Task: estimate the HSE06 result for calcium metagermanate perovskite (space group Pnma, No. 62) (-1.5% biaxial strain parallel to (100)).
Answer: calculated VBM–CBM gap 4.17 eV

Task: estimate the r2SCAN result for CaSO4 (calcium sulfate) (space group I4_1/a, No. 88).
Answer: energy above the ground-state hull 51 meV per atom, cohesive energy 5.07 eV/atom and density ρ 3.31 g/cm^3
Experimentally, CaSO4 (Cmcm) has a cohesive energy of 2887.8 kJ/mol, or 4.9883 eV per atom (298.15 K, enthalpy of atomisation at 298 K) and a density of 2.96 g/cm³ (anhydrous).

Task: estimate the r2SCAN-L result for Ta6WPt (space group I4/mmm, No. 139).
Answer: electronic density of states near the Fermi level (within about 0.2 eV) 0.585 states/eV per atom

Task: estimate the r2SCAN+rVV10 result for (N2H6)2(N2H5)2(P6O18) (space group P-1, No. 2).
Answer: DOS effective mass md* of the conduction band 0.77 m0, effective density of states in the conduction band at room temperature 1.7e+19 cm^-3, energy distance from the lowest conduction band to the next 1.41 eV, m*_DOS,h 19 m0, hole effective density of states (Nv) at room temperature 2.1e+21 cm^-3 and energy separation between the two highest valence bands 0.12 eV

Q: What does an estimate of Ce³⁺'s light (r2SCAN+U ΔSCF and a learned potential's force constants, scaled to measurement) give for Rb2LiLaH6 (space group Fm-3m, No. 225)?
A: The est. Ce(III) 5d-to-4f transition energy in emission is 1.87 eV.

Task: estimate the r2SCAN+rVV10 with HSE06 band edges result for a N dopant on a Te site in ordered MgTe0.25Se0.75 (space group R3m, No. 160) (remark: further charges may be stable).
Answer: zero-phonon transition energy for electron capture by the q = 0 defect 2.06 eV

Q: What does r2SCAN+rVV10 give for GeTeSe (space group I2_12_12_1, No. 24)?
A: The total magnetic moment per atom is 0.00 μB/atom.

Task: estimate the PBEsol result for S substituting for O in Ni2InO4 (space group I41/amd) (1 in 16).
Answer: unit-cell parameter a 6.033 Å, lattice parameter c 8.583 Å, doped-site bond distance d_avg, averaged over the 4 nearest neighbours 2.229 Å and atomic volume change ΔΩ/Ω0 3.350 %

Task: estimate the r2SCAN result for Sr2BiAlS5 (space group Cmc21) (at 300 K).
Answer: lattice thermal conductivity 1.5 W/m-K, phonon thermal conductivity of the isotopically pure crystal 1.5 W/m-K, lattice thermal conductivity including grain-boundary scattering (100 nm grains) 1.2 W/m-K, lattice thermal diffusivity 0.94 mm²/s, heat capacity at constant volume (Cv) 1.55 MJ/(m³ K) and heat-capacity-weighted anharmonic linewidth-to-frequency ratio in percent 2.9

Q: What does r2SCAN+rVV10 give for Ba4TeI4 (space group C2/m, No. 12)?
A: The Ba 5p orbital occupancy per atom is 6.0, the Ba 5p-band center vs. EF (occupied states) is -15.21 eV, the Te 5s orbital occupancy per atom is 1.8, the Te 5s-band center vs. EF (occupied states) is -11.90 eV, the Te 5p orbital occupancy per atom is 5.4 and the Te 5p-band center vs. EF (occupied states) is -3.67 eV.

Task: estimate the r2SCAN result for TaPtSi (space group Pnma).
Answer: ωp 2.98 eV, √⟨v_F²⟩ 3.21 ×10⁵ m/s, ρ0 × λ 19.3 ×10⁻¹⁶ Ω m², minimum plasma energy ħω_p 2.86 eV, ħω_p (max) 3.15 eV and resistivity–mean free path product along the best axis 17.6 ×10⁻¹⁶ Ω m²

Q: What does r2SCAN give for YPt3O6 (space group Cmmm, No. 65)?
A: The total magnetic moment per atom is 0.03 μB/atom.

Q: What does HSE06 give for ordered CsI0.8Cl0.2 (space group Immm, No. 71)?
A: The calculated VBM–CBM gap is 4.97 eV.

Q: What does LDA give for LiBaSeH (space group P4/nmm, No. 129)?
A: The me* is 0.38 m0.

Q: What does HSE06 give for SrAgSbSe3 (space group P2_1/m, No. 11)?
A: The electronic part of the relative permittivity (εel) is 9.55, the index of refraction is 3.09, the Δn is 0.518, the optical reflectivity at photon energies below Eg is 0.261 and the electronic polarizability is 27.7 Å³ per formula unit.

Task: estimate the r2SCAN result for an isolated S impurity in Nb4N5 (space group I4/m, No. 87) (remark: it replaces N).
Answer: solution energy E_sol at solute saturation 2.37 eV and solute-induced volume change 10.1 Å³ per solute atom

Task: estimate the r2SCAN result for Ru5AlSi4 (space group P4/mmm, No. 123).
Answer: C_abs/V of a small sphere in water (400–700 nm) 11 μm²/μm³ and C_abs/V of a small sphere in water (700–1350 nm) 12 μm²/μm³

Task: estimate the r2SCAN+rVV10 result for PbBi3Sb6 (space group R3m).
Answer: mean atomic volume 32.4 A^3/atom

Task: estimate the r2SCAN+rVV10 with HSE06 band edges result for a vacant Te site in Cu3InTiTe4 (space group P2_1/m, No. 11) (atomic position 2e: 0.53, 0.25, 0.53) (remark: By its imaginary polar vibration the perfect crystal would distort at 0 K, and these numbers are for the undistorted form).
Answer: no. of unpaired e⁻ (charge +2) 0.00, no. of unpaired e⁻ (charge +1) 1 and no. of unpaired e⁻ (charge 0) 0.00

Q: What does r2SCAN give for Ta4CoP (space group P4/mcc)?
A: The median phonon energy weighted by contribution to the resistivity at 77 K is 14 meV.

Q: What does r2SCAN with HSE06 band edges give for O vacancy in Sr2GeO4 (space group P21/c) (site 4e at 0.33 0.75 0.31, in the growth that favours it most)?
A: The ΔEf(q = 0) with the Fermi energy at the VBM is 0.15 eV.

Q: What does r2SCAN give for RbMn(SeO4)2 (space group P-1, No. 2)?
A: The mean atomic volume is 15.6 A^3/atom.

Task: estimate the r2SCAN result for Zr6AuIn (space group Pm-3).
Answer: median phonon energy weighted by contribution to the resistivity at 77 K 14 meV

Task: estimate the mBEEF result for Mn3Pb (space group P4mm, No. 99).
Answer: electronic density of states near the Fermi level (within about 0.4 eV) 0.750 states/eV per atom and maximum local spin moment 3.992 μB

Task: estimate the HSE06 result for GeTe2 (germanium ditelluride) (space group P2_1/c, No. 14).
Answer: calculated smallest direct gap 1.27 eV and calculated band gap with SOC 1.02 eV
As measured, GeTe2 (phase not stated) has an optical gap of 0.7 eV (film, crystallised by annealing at 200 C, 100 nm thick, Tauc plot).

Q: What does r2SCAN give for Cu2MnGeS4 (space group Pmn21)?
A: The mean atomic volume is 19.0 A^3/atom.

Q: What does r2SCAN give for Ca3Ni6RuB2 (space group R-3m)?
A: The hyperbolic spectral bandwidth Δ(ħω) is 0.00 eV and the mean imaginary dielectric constant ε₂ due to interband transitions at wavelengths of 800 to 2500 nm is 44.

Q: What does HSE06 give for Rb2NaInCl6 (space group Fm-3m, No. 225)?
A: The calculated VBM–CBM gap is 4.64 eV.

Q: What does r2SCAN give for V3SiC (space group Cmcm, No. 63)?
A: The product of resistivity and electron mean free path along the least favourable axis is 25.5 ×10⁻¹⁶ Ω m².

Q: What does r2SCAN give for CuAlTeSe (space group Cc, No. 9) (remark: signs depend on the cell's orientation)?
A: The electronic EO coefficient r42^el is -1.09 pm/V, the electronic EO coefficient r51^el is 1.02 pm/V, the electronic EO coefficient r23^el is -1.10 pm/V, the electronic EO coefficient r13^el is 1.03 pm/V, the electronic EO coefficient r53^el is 0.74 pm/V and the electronic EO coefficient r31^el is 0.74 pm/V.

Q: What does HSE06 give for Mn on La's site in amorphous La2O3 (remark: this method missed its lab check; a learned potential made the glass; only 3 of 6 sites gave a value)?
A: The standard deviation over sites of the vertical charge transition level above the VBM, charge +1 to +2 is 0.20 eV and the standard deviation over sites of the vertical charge transition level above the VBM, charge 0 to +1 is 0.06 eV.

Q: What does WC give for cubic antiperovskite Ca3GeO (space group Pm-3m) (at 2 GPa)?
A: The mean atomic volume is 19.8 A^3/atom.
Experiment gives Ca3GeO (Pm-3m) at ambient pressure a volume of 21.14 Å³/atom (diffraction).